Calculated properties

As measured, MgSiO3 (enstatite, Pbca) has a band gap of 8.8 eV (300 K, normal-incidence specular reflectance).
Q: What does DD-PBE0 give for post-perovskite MgSiO₃?
A: The calculated maximum gap around the Fermi energy is 8.567 eV and the calculated energy gap between occupied and unoccupied states is 8.567 eV.

Measurements on undoped YCuO2 (phase not stated) find an optical gap of 3.5 eV.
Q: What does HSE06 give for a Ge_Cu center in hexagonal delafossite YCuO₂ (1 out of 8) (remark: doubtful)?
A: The calculated maximum gap around the Fermi energy is 0.935 eV.

Q: What does HISS give for a S_Br center (site 2 of 3) in CsRbLi₂Br₄ (space group Amm2) (1 out of 16) (remark: doubtful)?
A: The calculated maximum gap around the Fermi energy is 2.897 eV.

Q: What does evGW0@r2SCAN give for an As_N center (2-fold site) in CaN₆ (space group Fddd) (1 out of 36)?
A: The calculated maximum gap around the Fermi energy is 5.223 eV and the calculated energy gap between occupied and unoccupied states is 5.223 eV.

When undoped HgO (Pnma) is measured, the band gap is 1.9 eV (powder).
Task: estimate the HSE06 result for a Ni_Hg center in HgO (space group P3₂21) (1 out of 12).
Answer: calculated maximum gap around the Fermi energy 1.762 eV, calculated energy gap between occupied and unoccupied states 1.762 eV, total spin moment ms of the cell 2 Bohr magnetons and maximum atom-resolved spin moment 1.701 Bohr magnetons

When undoped HgTe (F-43m) is measured, the band gap is 0.0 eV (300 K).
Q: What does r2SCAN give for a Sn_Hg center in HgTe (space group F4̄3m) (1 out of 16)?
A: The calculated maximum gap around the Fermi energy is 0.212 eV and the calculated energy gap between occupied and unoccupied states is 0.212 eV.

Experiment gives undoped BeSe (F-43m) a band gap of 4.0 eV.
Q: What does PBEsol give for a P_Be center in zinc-blende BeSe (1 out of 27) (remark: doubtful: the moment doesn't fit the electron count, so bands are partly filled on this k-mesh)?
A: The calculated maximum gap around the Fermi energy is 0.762 eV and the calculated energy gap between occupied and unoccupied states is 0.000 eV.

Task: estimate the HISS result for a neutral V_S center (6-fold site) in Bi₃TeS₂ (space group P3̄m1) (48-atom supercell).
Answer: calculated maximum gap around the Fermi energy 0.295 eV and calculated energy gap between occupied and unoccupied states 0.295 eV

Task: estimate the LDA result for an As_Se center (site 3 of 3) in Mo₄Se₇S (space group R3m) (1 out of 14).
Answer: calculated maximum gap around the Fermi energy 0.431 eV and calculated energy gap between occupied and unoccupied states 0.000 eV

Task: estimate the N12-SX result for a Fe_Sn center in Ruddlesden–Popper Ba₃Sn₂O₇ (1 out of 4) (remark: doubtful).
Answer: calculated maximum gap around the Fermi energy 1.311 eV

Task: estimate the HSE06 result for Au substituting for Pb (site 3 of 5) in Pb5CdSe3Te3 (space group Pmm2) (1 in 10).
Answer: calculated maximum gap around the Fermi energy 0.600 eV and calculated energy gap between occupied and unoccupied states 0.000 eV

In the lab, undoped Zn3Ta2O8 (C2/c) shows a band gap of 4.5 eV (powder, UV-Vis diffuse reflectance).
Task: estimate the HSE06 result for an As_Zn center (site 1 of 2) in Zn₃Ta₂O₈ (space group C2/c) (1 out of 6).
Answer: calculated maximum gap around the Fermi energy 2.351 eV, calculated energy gap between occupied and unoccupied states 1.569 eV, total spin moment ms of the cell 1 Bohr magnetons and maximum atom-resolved spin moment 0.401 Bohr magnetons